DFT results

rhombohedral Ga4Ir2Co (No. 166) | r2SCAN | unscreened Drude plasma energy: 5.37 eV | lowest unscreened intraband plasma energy over electric-field directions: 3.89 eV | energy of the lowest-lying plasmon: 19.49 eV | −ε′/ε″ (633 nm): 0.37 | percentage of solar radiation absorbed by an opaque slab: 37 % | luminous transmittance T_lum for a 10 nm thin film: 31 %
rock-salt CaTe (Fm-3m), on the r2SCAN+rVV10 structure | r2SCANh | theoretical Eg: 2.43 eV; vs lab value: optical gap = 4.1 eV
sapphire (alumina), C-for-Al substitution | HSE06 (remark: the host may rearrange around C_Al(-3)) | metastable (-3/-2) thermodynamic transition level above the valence band edge: 5.96 eV | metastable (-3/-2) thermodynamic transition level below the conduction band edge: 2.15 eV
monoclinic PrKSiS4 (No. 4) | r2SCAN+rVV10 | K RMS displacement per axis at 298 K: 0.160 Å | Pr RMS displacement per axis at 298 K: 0.109 Å | Si RMS displacement per axis at 298 K: 0.104 Å | S RMS displacement per axis at 298 K: 0.120 Å
MgGaRhO4 (Imma) | r2SCAN | Ga quadrupolar coupling constant CQ (absolute value): 15.5 MHz | highest NQR transition frequency for Ga: 7.94 MHz | electric field gradient Vzz at Rh: -3.95 ×10²¹ V/m² | Rh quadrupolar asymmetry parameter ηQ: 0.40
orthorhombic TaY3O7 (No. 20), conduction electrons | r2SCAN with spin–orbit coupling | Seebeck coefficient α for a doping density of 1e+18/cm³ at 600 K: -694 μV/K | Seebeck coefficient α for a doping density of 1e+19/cm³ at 600 K: -496 μV/K | Seebeck coefficient α for a doping density of 1e+20/cm³ at 600 K: -302 μV/K | Seebeck coefficient α for a doping density of 1e+21/cm³ at 600 K: -125 μV/K
orthorhombic FeMo6Ta5 (No. 71) | PBEsol+DMFT at 600 K with a fixed double counting, paramagnetic | band gap of the paramagnetic state from DMFT: 0.0 eV | DMFT mass renormalization: 1.41 | DMFT-calculated electronic heat capacity coefficient per f.u.: 24.8 mJ/(mol K²) | instantaneous local moment (DFT+DMFT): 2.118 μB | long-time μ_loc (DMFT): 1.06 μB
Ta3VC2 (Pm) | PBEsol | formation energy from the elements: -0.60 eV per atom
HfNi2Pt (Cmcm) | r2SCAN | average imaginary part of the interband relative permittivity (800–2500 nm): 32
tetragonal AgFeY2C (No. 123) | r2SCAN | average QTAIM atomic volume of Y: 15.7 Å3 | average QTAIM atomic volume of Fe: 17.7 Å3 | average QTAIM atomic volume of Ag: 29.9 Å3 | average QTAIM atomic volume of C: 14.8 Å3
orthorhombic ordered In0.5Al0.5N(010) slab (No. 26) | r2SCAN | E_surf: 1.71 J/m²
trigonal Nb2TaS2Se4 (No. 156) | optB88-vdW (remark: doubtful: it includes the strain energy of another functional's geometry) | formation energy from the elements: -0.94 eV per atom
rhombohedral FeK6F12 (No. 148) | r2SCAN+U | formation energy from the elements: -2.48 eV per atom
trigonal ordered Si0.5Ge0.5 (No. 156), at 4.5 GPa | GFN1-xTB (tight binding) | softest optical mode frequency at q = 0 (negative if unstable): 46.27 1/cm
monoclinic Bi2In2PtSe2 (No. 12) | r2SCAN+rVV10 | modulus of elasticity in shear: 21.7 GPa | Young's modulus: 57.7 GPa | Poisson ratio (ν): 0.33 | density ρ: 8.96 g/cc | modulus of hydrostatic compression: 54.2 GPa | universal elastic anisotropy (AU): 1.2
orthorhombic La3NBr6 (No. 61) | r2SCAN+rVV10 | hole effective mass along c: 1.7 m0 | effective hole mass parallel to a: 3.8 m0 | hole eff. mass (b direction): 34 m0